Calculated properties

CsMn4O8 in C2/m
functional: HSE06
maximum absolute local magnetic moment on Mn (atomic-sphere integration): 3.31 Bohr magnetons

LiMoO6P in Pbcn, orthorhombic
functional: r2SCAN
minimum P–O interatomic distance: 1.50 Å
minimum Mo–O interatomic distance: 1.70 Å
minimum Li–O interatomic distance: 1.90 Å

AlGaSc2 in Fm-3m, cubic
functional: MACE-MPA-0 (machine-learned potential)
lowest optical phonon frequency at Γ (imaginary shown as negative): 148.5 cm^-1

Cr2NbP in Cmcm, orthorhombic
functional: r2SCAN
reflectance (λ = 450 nm): 53 %
reflectance (λ = 550 nm): 52 %
reflectance (λ = 633 nm): 55 %
reflectance (λ = 650 nm): 54 %

F5NiSb in P-1, triclinic
functional: HSE06
maximum absolute local magnetic moment on Ni (atomic-sphere integration): 1.75 Bohr magnetons

CuAu(101) on Ta2Si(112) (CuAl2 structure)
functional: r2SCAN+rVV10
work of interfacial separation per unit area: 3.19 J m⁻²
W_adh (upper limit 2 × metal surface energy): 2.81 J m⁻²
Young–Dupré contact angle: 0 deg
interlayer distance at the interface: 1.71 Å

BaAuScTe3 in P21/m, (10-1) surface, ending in Ba over Te, from the bulk band edges
functional: r2SCAN+rVV10
CBM depth below vacuum: 2.38 eV

Ga2Te4Zn in I-42m, tetragonal, T = 600 K
functional: r2SCAN+rVV10
force from third-order IFCs as % of that from second-order IFCs at classical thermal displacements: 27
percentage share of four-phonon interactions in the scattering of heat-conducting phonons: 15
wave-like tunneling share of κ_L in percent: 3

Fe3Pt13 in Amm2, orthorhombic
functional: r2SCAN
plasma frequency: 4.61 eV
root mean square (RMS) electron velocity on the Fermi surface: 3.95 ×10⁵ m/s
figure of merit ρ_0λ: 11.8 ×10⁻¹⁶ Ω m²
ω_p,min: 4.02 eV
max. plasma freq.: 5.04 eV
ρ × λ (best axis): 9.82 ×10⁻¹⁶ Ω m²

FeO6Ru3 in Cmmm, orthorhombic
functional: r2SCAN+U
reflectance (λ = 450 nm): 26 %
reflectance (λ = 550 nm): 26 %
reflectance (λ = 633 nm): 38 %
reflectance (λ = 650 nm): 40 %

Ca5In2Sb in I4/mcm, tetragonal
functional: r2SCAN
total spin moment M_spin with spin–orbit coupling (SOC): 0.54 μB per formula unit

HgI in Cmme
functional: optB86b-vdW
atomic volume: 36.9 Å3/atom
experiment: HgI (I4/mmm): volume = 35.39 Å³/atom (diffraction)

Cs2F12Ga3Tl in R-3m, rhombohedral
functional: HSE06
calculated E_g: 6.16 eV

Ag2Mg4Rh in R-3m, rhombohedral
functional: r2SCAN
average Bader volume per Mg atom: 7.1 Å^3
average Bader volume per Rh atom: 29.6 Å^3
average Bader volume per Ag atom: 36.8 Å^3

amorphous Si91Ca9 oxynitride with 52% N
functional: r2SCAN+rVV10
remark: a learned potential made the glass
mass density: 2.793 g/cc
Young's modulus of elasticity: 151.136 GPa
mean cation coordination number: 4.172
mean bond length: 1.798 Å
E_form: -1.921 eV atom⁻¹

(103)-oriented NiPd2 surface in I4/mmm, tetragonal, NiPd2-terminated, with NiPd2 beneath
functional: r2SCAN
shift of the outer Pd atoms toward the vacuum, relative to the slab midplane: 0.00 Å
shift of the outer Ni atoms toward the vacuum, relative to the slab midplane: -0.04 Å

BaYAuTe2Se in Cmcm
functional: HSE06 with spin–orbit coupling
S_a (undoped, 600 K): 157 uV/K
intrinsic b-axis thermopower at 600 K: 280 uV/K
intrinsic b-axis thermopower at 900 K: 210 uV/K
thermopower S (undoped, c direction, 600 K): 107 uV/K
thermopower S (undoped, c direction, 900 K): 114 uV/K

CuLaP2 in Fmm2, orthorhombic
functional: r2SCAN
normalized first moment of the occupied P 3p projected density of states about E_F: -3.25 eV

As2Ga3In2P3 in R3m, rhombohedral, biaxial ε_∥ = +1%, (11-20) plane
functional: r2SCAN
cell length a: 4.064 Å
cell parameter along the c axis: 50.25 Å
ρ: 4.763 g/cc
avg. NN distance r_NN: 2.442 Å
shortest As–neighbor distance in the first coordination shell: 2.454 Å
longest As–X distance (X = first-shell neighbor): 2.658 Å

RbNdMo2O8 in Pbcn
functional: r2SCAN
stiffness coefficient c11: 84.2 GPa
stiffness coefficient c12: 19.8 GPa
stiffness coefficient c13: 29.8 GPa
stiffness coefficient c22: 29.6 GPa
stiffness coefficient c23: 21.5 GPa
stiffness coefficient c33: 64.6 GPa

CN3Ru3Ti in P3m1, trigonal, fixed TiNb3CN3 cell
functional: vdW-DF3-opt1
D(E) averaged from about 0.2 eV below to about 0.2 eV above E_F: 0.824 states/eV per atom

FeMg2O4 in Cmmm, orthorhombic
functional: r2SCAN+U
root mean square displacement (RMSD) of Mg along the crystallographic a axis at 298 K: 0.074 Å
Mg rms displacement from equilibrium along b, ⟨u_b²⟩^(1/2), at 298 K: 0.073 Å
rms displacement of Mg along c at 298 K: 0.064 Å
root mean square displacement (RMSD) of Fe along the crystallographic a axis at 298 K: 0.057 Å
Fe rms displacement from equilibrium along b, ⟨u_b²⟩^(1/2), at 298 K: 0.051 Å
rms displacement of Fe along c at 298 K: 0.048 Å

Au2SeTe3 in P-1, triclinic
functional: r2SCAN+rVV10
avg. Bader charge (Au): -0.20 e
avg. Bader charge (Te): 0.22 e
avg. Bader charge (Se): -0.27 e

Mo2SiGe in Amm2
functional: PET-OMAD-S (machine-learned potential)
bulk modulus: 202 GPa

Ag4SbSe5 in I4/m, tetragonal
functional: r2SCAN
bulk modulus: 69 GPa

Li3PSe4 in Pmn21
functional: HSE06
remark: doubtful
average electron effective mass: 0.65 m_0

MnNb2Te4 in C2/m
functional: r2SCAN
bulk modulus: 60 GPa

Co6FeGa5 in Cmmm, orthorhombic
functional: r2SCAN
plasma frequency: 3.75 eV
root mean square (RMS) electron velocity on the Fermi surface: 4.45 ×10⁵ m/s
figure of merit ρ_0λ: 16.4 ×10⁻¹⁶ Ω m²
ω_p,min: 1.27 eV
max. plasma freq.: 4.76 eV
ρ × λ (best axis): 10.0 ×10⁻¹⁶ Ω m²

Al6C3N2 in R-3m, rhombohedral
functional: GAM
atomic volume: 11.2 Å3/atom
experiment: volume = 11.08 Å³/atom (diffraction)

Y6ZnTe2 in Pnma
functional: r2SCAN+rVV10
tellurium 5p occupation number per atom: 4.5
normalized first moment of the occupied Te 5p projected density of states about E_F: -4.20 eV

HfMg4Y5 in P4/mmm, tetragonal
functional: r2SCAN
ρλ product along the least favorable axis: 34.2 ×10⁻¹⁶ Ω m²
current spin polarisation P: -18 %

trigonal Si3N4(10-10) on top of rhombohedral ZnSnO3(11-20)
functional: r2SCAN+rVV10
interface separation energy: 4.59 J m⁻²
shortest film–substrate distance: 1.63 Å
dipole potential step across the interface: 1.30 eV